Simulation summary

1. monoclinic TaEuNa5P4 (Cc): DFT-HSE06 theoretical Eg^dir 1.54 eV
2. rhombohedral InF3 (R-3c), r²SCAN-relaxed geometry: HISS theoretical Eg^dir 7.63 eV; vs measured: band gap = 8.2 eV
3. tetragonal SrTe3 (P-42_1m): DFT-HSE06 theoretical Eg^dir 1.51 eV, theoretical SOC-corrected band gap 1.26 eV, theoretical minimum direct band gap with spin-orbit coupling 1.34 eV
4. orthorhombic In3PTe3 (Pmn2_1): DFT-HSE06 theoretical Eg^dir 0.58 eV
5. monoclinic Ga2ZnSe4 (C2): DFT-HSE06 theoretical Eg^dir 2.36 eV, theoretical SOC-corrected band gap 2.22 eV; vs measured: Ga2ZnSe4 (defective stannite, I-42m): band gap = 2.32 eV (single crystal, 298 K, optical absorption); Ga2ZnSe4 (phase not stated): band gap = 2.2 eV (298 K, approximate value)
6. CdI2-type NiO2: r²SCAN+rVV10 theoretical Eg^dir 1.49 eV
7. Na2CuAlF7 (Imma): DFT-HSE06 theoretical Eg^dir 4.40 eV
8. Rb3TcCl7 (Cm): DFT-HSE06 theoretical Eg^dir 3.20 eV
9. Bi3InTe6 (Cm): DFT-HSE06 theoretical Eg^dir 1.12 eV, theoretical SOC-corrected band gap 0.21 eV
10. orthorhombic PtFr2Po2 (Immm): DFT-HSE06 theoretical Eg^dir 1.70 eV, theoretical SOC-corrected band gap 0.65 eV, theoretical minimum direct band gap with spin-orbit coupling 1.08 eV
11. triclinic Zn12Ge5O24S (P1): r²SCANh theoretical Eg^dir 2.84 eV, theoretical SOC-corrected band gap 2.78 eV, density ρ 4.77 g/cm^3, signed distance to the hull of all other phases (positive above) 69 meV/atom
12. YBi2O4I (P4/mmm): DFT-HSE06 theoretical Eg^dir 2.67 eV, density ρ 7.89 g/cm^3, signed distance to the hull of all other phases (positive above) -55 meV/atom
13. orthorhombic Rh2PdCs2S4 (Fmmm): DFT-HSE06 theoretical Eg^dir 1.28 eV
14. monoclinic PtK2Br6 (C2/m): DFT-HSE06 theoretical Eg^dir 2.27 eV, theoretical SOC-corrected band gap 2.17 eV, theoretical minimum direct band gap with spin-orbit coupling 2.28 eV
15. HgGaTeCl (P3m1): DFT-HSE06 theoretical Eg^dir 2.45 eV, theoretical SOC-corrected band gap 2.17 eV, theoretical minimum direct band gap with spin-orbit coupling 2.40 eV
16. orthorhombic UBa2CsO5 (Immm): DFT-HSE06 theoretical Eg^dir 3.47 eV
17. monoclinic VSbSe4 (C2/m): DFT-HSE06 theoretical Eg^dir 0.61 eV
18. monoclinic Rh4La4O11 (Pm): DFT-r2SCAN theoretical Eg^dir 0.26 eV
19. triclinic Li3KGeS4 (P-1): DFT-r2SCAN theoretical Eg^dir 3.26 eV
20. monoclinic Cd2Ge2Sb3P (C2): DFT-HSE06 theoretical Eg^dir 0.44 eV, theoretical SOC-corrected band gap 0.32 eV
21. tetragonal UCeBa2O6 (I4/m): DFT-HSE06 theoretical Eg^dir 2.91 eV
22. Y3ScO6 (R-3): PBE0 theoretical Eg^dir 6.95 eV, theoretical SOC-corrected band gap 6.93 eV, density ρ 4.83 g/cm^3, signed distance to the hull of all other phases (positive above) -5 meV/atom
23. Cu4ZrTe4 (I-42m): DFT-HSE06 theoretical Eg^dir 2.23 eV
24. cubic Ga3Na4Ge3O12Cl (P-43n): DFT-HSE06 theoretical Eg^dir 5.46 eV, theoretical SOC-corrected band gap 5.45 eV